| formula | symmetry | case | theory | result | lab value |
|---|---|---|---|---|---|
| Ti | P6/mmm | +1% uniaxial strain along [1-100], other dimensions held | PBEsol | density of states within about 0.2 eV of the Fermi level 0.954 states/eV per atom; mean Fermi velocity 2.241 10⁵ m/s; Drude plasma energy (mean over directions) 3.133 eV; resistivity times mean free path, ρλ (mean over directions) 14.92 10⁻¹⁶ Ω m²; energy relative to the unstrained cell 1.029 meV/atom; uniaxial stress, positive in tension 2.024 GPa | unstrained Ti (P63/mmc): plasma energy = 2.52 eV (Drude fit by eye to infrared optical constants) |
| 3C-GeC | - | +3.6% uniaxial strain along [111], other dimensions held | PBE | static dielectric constant 12 | - |